Within r2SCAN+rVV10, TlAuS [Pmma] is found to have a volume of 25.8 Å3/atom.
Within PBE, antifluorite Na2Se (+2% (001) biaxial strain) is found to have a volume of 27.4 Å3/atom. When unstrained Na2Se (Fm-3m) is measured, the volume is 26.31 Å³/atom (diffraction).
Cs5GdS4 [I222] was studied in PBE, where its volume equals 46.2 Å3/atom.
Within r2SCAN+rVV10, cristobalite-type PON [I2_12_12_1] is found to have a volume of 12.1 Å3/atom.
RbTl5S3 [Cm] was studied in r2SCAN+rVV10, where its volume equals 30.4 Å3/atom.
Within r²SCAN, CaCuF4 [I4/mcm] is found to have a volume of 12.4 Å3/atom. Measurements on CaCuF4 (I4/mcm) find a volume of 12.43 Å³/atom (diffraction).
Within PET-OMAD-S (machine-learned potential), cubic GaAs is found to have a volume of 22.7 Å3/atom. In experiments on it, the volume is 22.59 Å³/atom (diffraction).
Within PBEsol, ordered Si0.5Ge0.5 [P-3m1] (+3% (0001) biaxial strain) is found to have a volume of 22.4 Å3/atom.
Within r²SCAN, TaRhB [Pnma] is found to have a volume of 12.2 Å3/atom.
Within r2SCAN+U, La2MnFeO6 [R-3] is found to have a volume of 11.9 Å3/atom.
LiLa2Rh [Fm-3m] was studied in r2SCAN+rVV10, where its volume equals 24.2 Å3/atom.
Within PBEsol, fcc Au (at 6 GPa) is found to have a volume of 16.5 Å3/atom. When Au (Fm-3m) at ambient pressure is measured, the volume is 16.88 Å³/atom (293 K, diffraction).
Within PBEsol, fluorite-type LaH2 [Fm-3m] (+0.5% (001) biaxial strain) is found to have a volume of 14.7 Å3/atom. When unstrained LaH2 (Fm-3m) is measured, the volume is 15.00 Å³/atom (diffraction).
RaBa2ScS4Cl [I4/mcm] was studied in r²SCAN, where its volume equals 29.0 Å3/atom.
Within HSE06, CaZn2N2 [P-3m1] is found to have a volume of 12.3 Å3/atom.
delafossite LaCuO2 was studied in SevenNet-l3i5 (machine-learned potential), where its volume equals 18.3 Å3/atom. Experiment gives it a volume of 18.10 Å³/atom (diffraction).
NiRhF4 [C2/m] was studied in r2SCAN+U, where its volume equals 12.3 Å3/atom.
Within rev-vdW-DF2, Cu3Te2 [R-3m] is found to have a volume of 19.8 Å3/atom.
Li5VO2F4 [P-3m1] was studied in HSE06, where its volume equals 8.4 Å3/atom.
Ru3Mo [Pm-3m] was studied in PBE, where its volume equals 14.2 Å3/atom.
Tl4SeCl2 [I-42d] was studied in r2SCAN+rVV10, where its volume equals 30.1 Å3/atom.
ordered Sn0.25Si0.75 [P3m1] (-1.6% (0001) biaxial strain) was studied in r²SCAN, where its volume equals 22.8 Å3/atom.
AcUO4 [P4/mmm] was studied in r²SCAN, where its volume equals 14.5 Å3/atom.
Within r²SCAN, Rb2Bi2Al2O7 [P-3m1] is found to have a volume of 18.6 Å3/atom.
Within r2SCAN+rVV10, Tl2HgSiSe4 [I-42m] is found to have a volume of 26.8 Å3/atom.
CsNi2S2 [I4/mmm] was studied in PBE, where its volume equals 20.9 Å3/atom.
Within r²SCAN, KC2N3 [P-62m] (spin polarization neglected) is found to have a volume of 13.4 Å3/atom. Measurements on KC2N3 (P21/c) find a volume of 17.37 Å³/atom (diffraction).
rock salt MgS (at 5 GPa) was studied in PW91, where its volume equals 16.9 Å3/atom. Experiment gives MgS (Fm-3m) at ambient pressure a volume of 17.61 Å³/atom (diffraction).
Within PET-MAD-S 1.6 (machine-learned potential), stishovite (SiO2) [P4_2/mnm] is found to have a volume of 7.8 Å3/atom. In the lab, SiO2 (P42/mnm) shows a volume of 7.75 Å³/atom (diffraction).
BaAgRuO5 [Imma] was studied in r²SCAN, where its volume equals 14.2 Å3/atom.
Na2In [I4/mcm] was studied in PBEsol, where its volume equals 31.1 Å3/atom.
Cs2Hg3S4 [C2/c] (spin polarization neglected) was studied in r2SCAN+rVV10, where its volume equals 30.0 Å3/atom. Experiment gives Cs2Hg3S4 (Ibam) a volume of 29.19 Å³/atom (293 K, diffraction).